DFT results

Crystal; Space group; measured; Theory; Volume at 300 K [Å³/atom]; Density at 300 K [g/cm³]; Static bulk modulus [GPa]; Bulk modulus at 0 K [GPa]; Bulk modulus at 300 K [GPa]; Heat capacity at constant pressure at 300 K [J/(mol K)]
NaCl-type MnN; -; MnN (I4/mmm): bulk modulus 173 GPa (powder, X-ray diffraction in a diamond anvil cell); r²SCAN; 9.30; 6.15; 202; 196; 193; 41.6
D03 TaW3; -; -; r²SCAN; 16.38; 18.56; 290; 289; 286; 96.4
6H-ZnS; P6_3mc; "density 4.099 g/cm³ (6H); ZnS (8-layer polytype, P63mc): volume 19.71 Å³/atom (diffraction); ZnS (F-43m): bulk modulus 77.1 GPa; ZnS (sphalerite, F-43m): heat capacity 46.02 J/(mol K) (298 K)"; r²SCAN; 19.74; 4.10; 78; 77; 76; 45.4
SrZrO3; Pnma; volume 13.79 Å³/atom (diffraction), density 5.458 g/cm³ (perovskite, from unit-cell volume), bulk modulus 157 GPa (powder, quoted from McKnight et al. and Knight and Bull), heat capacity 103 J/(mol K) (powder, 295.79 K); r²SCAN; 14.03; 5.37; 160; 156; 154; 104.0
LuVO3 perovskite; -; heat capacity 99.6 J/(mol K) (298 K); r2SCAN+U; 11.06; 8.22; 202; 197; 194; 97.0
YAG (Y3Al5O12); Ia-3d; volume 10.83 Å³/atom (diffraction), density 4.55 g/cm³ (YAG), bulk modulus 187 GPa (garnet, single crystal, from measured elastic constants, Brillouin scattering), heat capacity 350 J/(mol K) (garnet, 296 K); r²SCAN; 10.95; 4.50; 187; 182; 180; 352
VSe; P6_3/mmc; volume 16.59 Å³/atom (diffraction); r²SCAN; 18.63; 5.79; 83; 82; 80; 47.4
ScAl3N4; Cm; -; r²SCAN; 11.44; 3.30; 186; 181; 181; 129.6
C12A7 electride (Ca6Al7O16); -; volume 14.79 Å³/atom (diffraction); r²SCAN; 15.03; 2.61; 105; 102; 101; 528
A15 Mo3Ge; -; density 9.7 g/cm³ (cubic); r²SCAN; 15.12; 9.90; 252; 249; 246; 94.8
Nb10Si6C; P-31m; -; r²SCAN; 15.42; 7.03; 211; 208; 205; 376
alpha-quartz SiO2; P3221; volume 12.58 Å³/atom (diffraction), density 2.65 g/cm³ (β-quartz (low-temperature form, trigonal), 293 K), bulk modulus 36.5 GPa (quartz), heat capacity 43.8 J/(mol K) (α-quartz, single crystal, 298 K); r²SCAN; 12.81; 2.60; 38; 38; 38; 44.4
InAlN2; Pna21; -; r²SCAN; 12.83; 5.50; 174; 170; 169; 69.6
rock-salt HfN; Fm-3m; volume 11.53 Å³/atom (diffraction), density 14 g/cm³ (theoretical density), bulk modulus 260 GPa, heat capacity 40.4 J/(mol K); r²SCAN; 11.69; 13.67; 282; 276; 273; 41.0
Bi2OS2; P4/nmm; -; r2SCAN+rVV10; 22.01; 7.51; 68; 66; 63; 117.5
NaCl-type YSb; -; volume 29.28 Å³/atom (diffraction), density 5.97 g/cm³ (cubic), bulk modulus 66 GPa (NaCl type); r2SCAN+rVV10; 29.83; 5.86; 66; 65; 64; 49.0